{"formula": "Be10Al2C5N2", "sg": "R3m, No. 160", "xc": "r²SCAN", "theoretical bandgap [eV]": 0.00}
{"formula": "Ca2MgTe2I2", "sg": "R-3m, No. 166", "case": "temperature: 300, carriers: holes, doping: 19", "xc": "phonons at Γ and the response to a field (r2SCAN+rVV10)", "low-frequency dielectric constant used as input to AMSET": 9.5, "effective POP energy [meV]": 29}
{"formula": "hexagonal ZnSe", "case": "P = 0.5 GPa", "xc": "PBE", "volume [A^3/atom]": 23.4, "measured": "ZnSe (P63mc) at ambient pressure: volume = 22.39 Å³/atom (diffraction)"}
{"formula": "K2CoMnO4", "sg": "P4mm, No. 99", "xc": "r²SCAN", "total magnetic moment per atom [μB/atom]": 0.50}
{"formula": "Ta2IrCu", "sg": "I4/mmm, No. 139", "xc": "PBEsol", "remark": "without LO-TO splitting", "highest phonon wavenumber at q = 0 (without LO–TO splitting) [cm^-1]": 212}
{"formula": "UTeO6 (01-12) surface", "sg": "R-3, No. 148", "xc": "HSE06, with the vacuum from r2SCAN+rVV10", "surface IP (HSE06) [eV]": 9.73, "HSE06 electron affinity of the most stable surface [eV]": 6.50}
{"formula": "Li4BaN2", "sg": "Pmmm, No. 47", "xc": "r²SCAN", "volume [A^3/atom]": 14.9}
{"formula": "Rb3Au3Sb2", "sg": "R-3m", "case": "temperature: 600, carriers: holes, doping: 19", "xc": "strained cells' stresses (r2SCAN+rVV10)", "longitudinal modulus used as AMSET input [GPa]": 35}
{"formula": "LaTc3Si2", "sg": "P6/mmm, No. 191", "xc": "r²SCAN", "formation enthalpy [eV per atom]": -0.39}
{"formula": "B8N7P", "sg": "Cm, No. 8", "case": "uniaxial [100] strain of -0.8%", "xc": "PBE", "strain energy [meV atom⁻¹]": 1.098, "stress along the uniaxial loading direction (positive for tension) [GPa]": -6.298}
{"formula": "LaLuSc2O6", "sg": "P2_1/m, No. 11", "xc": "r²SCAN", "total magnetic moment per atom [μB/atom]": 0.00}
{"formula": "SrMgIn8", "sg": "P4/m, No. 83", "xc": "r²SCAN", "flat-surface solar absorptance [%]": 17, "plasmonic quality factor −ε_1/ε_2 at 633 nm": 1.44, "reflectance at 633 nm [%]": 83, "daylight transmittance at a film thickness of 10 nm [%]": 16}